Crystal  Space group  System  Theory  Remark  Cell volume per atom [A^3/atom]  lab value
PrNi9Si2  I41/amd  -  r2SCAN  -  12.2  -
NbV3W2  P3m1  -  HSE06  -  14.8  -
BeMnF6  P21/m  -  r2SCAN  -  12.7  -
Cs-Al-Bi compound Cs3Al2Bi3  #11  -  r²SCAN+rVV10  -  39.3  -
LaTixY1−xO3 (x = 0.125)  #62  random solid solution  r²SCAN+U  -  14.9  -
sodium platinum selenide (Na2PtSe2)  #36  -1.2% uniaxial strain parallel to [010]  HSE06  -  22.7  -
ScPdAuGa  F-43m  -  r2SCAN  -  16.8  -
C14 TiZn2  P63/mmc  -  PET-OMat-S (machine-learned potential)  -  15.2  volume 15.19 Å³/atom (diffraction)
thallium aluminum chromium selenide (Tl2AlCr2Se6)  #12  -  r2SCAN  -  24.5  -
La-Pb compound LaPb  #221  -  BEEF-vdW  -  33.4  -
vanadium arsenide (V3As2)  #12  -  r2SCAN  -  15.2  V3As2 (P4/m): volume 14.78 Å³/atom (diffraction)
CdGe2O6Sn  #146  -  rVV10  doubtful: it relaxed to a cell whose proportions differ from the given one's by over 8%  13.2  -
C15H9Br3N2O2  #1  -  r²SCAN+rVV10  -  12.2  -
C24H20Cl2N4  #2  -  r²SCAN+rVV10  -  9.7  -
strontium gallium protactinium oxide (Sr2GaPaO6)  #14  -  r2SCAN  -  13.8  -
Hf-Zn-In compound Hf4Zn2In5  #10  -  r2SCAN  -  20.4  -
Bi2Cu4Sb2O4S5  I4/mmm  -  r²SCAN+rVV10  -  16.3  -
CsHgZn3As3  Pmm2  -  PET-OMAD-S (machine-learned potential)  -  23.7  -
RbNaCd2Sb2  P-3m1  -  r²SCAN+rVV10  -  30.4  -
Ni-Zn-Sn compound Ni12ZnSn3  #123  -  r2SCAN  -  12.2  -
Ba6Br3P2Rh  #12  -  r²SCAN+rVV10  -  35.8  -
ordered Cd0.8Zn0.2Se  #166  -  LDA  -  21.1  -
Ti-Co-Ni-Al compound TiCoNiAl3  #139  -  r2SCAN  -  13.1  -
Mn-Pd-Cu compound MnPd4Cu4  #139  -  r2SCAN  -  13.4  -
Y-Co-Au compound Y4CoAu  #2  -  r2SCAN  -  26.0  -
Sr-Cu-Zn compound SrCu4Zn8  #139  -  r2SCAN  -  14.9  -
YAlTe3  P21/m  -  PET-OMAD-S+D3(BJ) (machine-learned potential)  -  31.8  -
iridium bismuth arsenide (IrBiAs)  #14  -  r2SCAN  -  21.2  -
Fe-Co-Pt-Ni compound FeCo2Pt4Ni  #10  (100) biaxial strain, ε = +1%  EAM (force field)  -  12.8  -
potassium sodium neptunium oxide (KNa2NpO4)  #69  -  r²SCAN+U  -  14.3  -
Y-Sn compound YSn2  #141  -  GAM  doubtful: it relaxed to a cell whose proportions differ from the given one's by over 8%  29.7  -
tin vanadium oxide (SnV2O6)  #162  -  r2SCAN  -  10.4  -